Experimental results

Experiment gives LiPd2Pb (Fm-3m, 16 atoms per cell, diffraction) a unit cell volume of 260 Å³.
Experiment gives MnTe (α, NiAs type, P63/mmc, Z = 2, 823 K) a unit cell volume of 103 Å³.
Experiment gives Mg12Pr (Mn12Th type, I4/mmm, Z = 2) a unit cell volume of 639 Å³.
Experiment gives Cs2SnCl6 (Fm-3m, 36 atoms per cell, diffraction) a unit cell volume of 1110 Å³.
Experiment gives TmGeAu (P63mc, Z = 2, single crystal, 295 K, single-crystal X-ray diffraction) a unit cell volume of 119 Å³.
Experiment gives SmO (Fm-3m, Z = 4, powder) a unit cell volume of 121 Å³.
Experiment gives Na2MgSiO4 (Pc, Z = 2, diffraction) a unit cell volume of 202 Å³.
Experiment gives SrBiIO2 (Cmcm, Z = 4, diffraction) a unit cell volume of 456 Å³.
Experiment gives Eu2Re6S11 (R-3c, hexagonal axes, Z = 6, diffraction) a unit cell volume of 2230 Å³.
Experiments find that C10H8CdI2N2 (Cmmm, 46 atoms per cell, 293 K, diffraction) has a unit cell volume of 650 Å³.
Experiments find that SrGa2B2O7 (Cmcm, 48 atoms per cell, single crystal, single-crystal X-ray diffraction) has a unit cell volume of 560 Å³.
Experiment gives NdMn2Si2 (I4/mmm, Z = 2, diffraction) a unit cell volume of 168 Å³.
Experiment gives GdTiO3 (Pnma, 20 atoms per cell, 290 K, X-ray diffraction) a unit cell volume of 236 Å³.
Experiment gives Sr4Mn2CoO9 (P321, Z = 3, diffraction) a unit cell volume of 623 Å³.
Experiments find that Li2HfTeO6 (R3, hexagonal axes, Z = 3, 295 K, powder XRD) has a unit cell volume of 318 Å³.
Experiment gives Na4UC3O11 (P-3c1, Z = 4, 293 K, diffraction) a unit cell volume of 968 Å³.
Experiments find that Nd2Hf2O7 (Fd-3m, 88 atoms per cell, polycrystal, 295 K, synchrotron X-ray diffraction) has a unit cell volume of 1210 Å³.
Experiment gives TbNiGe (Pnma, Z = 4, 35 K, neutron powder diffraction) a unit cell volume of 214 Å³.
Experiments find that UBi (NaCl type, Fm-3m, Z = 4) has a unit cell volume of 259 Å³.
Experiments find that CoH12C4S2N2O6 (P21/c, 54 atoms per cell, 293 K, diffraction) has a unit cell volume of 495 Å³.
Experiment gives Au3Er3Sb4 (Au3Y3Sb4 type, I-43d, 40 atoms per cell) a unit cell volume of 932 Å³.
Experiments find that Mo2FeB2 (P4/mbm, 10 atoms per cell, powder) has a unit cell volume of 105 Å³.